Measured properties

TaFe2 (C14, P63/mmc, Z = 4) | measured | cell volume 157.5 Å³, or 13.12 Å³ per atom
Th (fcc, Fm-3m, 4 atoms per cell, 293 K) | measured | cell volume 130.8 Å³, or 32.70 Å³ per atom
Zn2TeMoO7 (P21, Z = 2, 293 K, diffraction) | measured | cell volume 311.1 Å³, or 14.14 Å³ per atom
Fe4MnPB2 (alloy, I4/mcm, 32 atoms per cell, powder XRD) | measured | cell volume 313.3 Å³, or 9.79 Å³ per atom
C3H8PO5N (P21/c, Z = 4, 293 K, diffraction) | measured | cell volume 657.9 Å³, or 9.14 Å³ per atom
CsTh2Se6 (Immm, 18 atoms per cell, single crystal, 100 K, single-crystal XRD) | measured | cell volume 564.1 Å³, or 31.34 Å³ per atom
Na3C3N3O3 (R-3c, hexagonal axes, Z = 6, single crystal, single-crystal X-ray diffraction) | measured | cell volume 780.1 Å³, or 10.83 Å³ per atom
TbAl2 (Cu2Mg type, Fd-3m, 24 atoms per cell) | measured | cell volume 486.9 Å³, or 20.29 Å³ per atom
GeS2 (I-42d, Z = 4, diffraction) | measured | cell volume 274.6 Å³, or 22.88 Å³ per atom
TePt (R-3m, hexagonal axes, Z = 6, diffraction) | measured | cell volume 271.8 Å³, or 22.65 Å³ per atom
LaSF (PbClF type, P4/nmm, Z = 2) | measured | cell volume 113 Å³, or 18.83 Å³ per atom
KSbP2Se6 (P21, 20 atoms per cell, diffraction) | measured | cell volume 550.3 Å³, or 27.52 Å³ per atom
Gd2Zr2O7 (Fd-3m, Z = 8, polycrystal, 99% dense, X-ray diffraction) | measured | cell volume 1168 Å³, or 13.27 Å³ per atom
Na3V(PO3)3N (cubic, P213, 68 atoms per cell, 298 K) | measured | cell volume 843.3 Å³, or 12.40 Å³ per atom
Mn2VHO5 (Pnma, Z = 8, 293 K, diffraction) | measured | cell volume 836.6 Å³, or 11.62 Å³ per atom
TaGaCo2 (Fm-3m, Z = 4, diffraction) | measured | cell volume 207.8 Å³, or 12.99 Å³ per atom
NaMgAs (P4/nmm, Z = 2, diffraction) | measured | cell volume 139.1 Å³, or 23.18 Å³ per atom
Al2CdTe4 (I-4, Z = 2, powder) | measured | cell volume 441 Å³, or 31.50 Å³ per atom
CaB6 (cubic, Pm-3m, Z = 1) | measured | cell volume 71.68 Å³, or 10.24 Å³ per atom
NiAsS (P213, 12 atoms per cell, X-ray diffraction) | measured | cell volume 184.1 Å³, or 15.34 Å³ per atom
TaCr2 (C15, Fd-3m, 24 atoms per cell) | measured | cell volume 335.7 Å³, or 13.99 Å³ per atom
MgB2 (P6/mmm, Z = 1, polycrystal, XRD Rietveld refinement) | measured | cell volume 29.04 Å³, or 9.68 Å³ per atom
CeSi2Au2 (I4/mmm, 10 atoms per cell, diffraction) | measured | cell volume 191.6 Å³, or 19.16 Å³ per atom
Ca2BeSi2O7 (gugiaite, melilite structure, P-421m, 24 atoms per cell) | measured | cell volume 276 Å³, or 11.50 Å³ per atom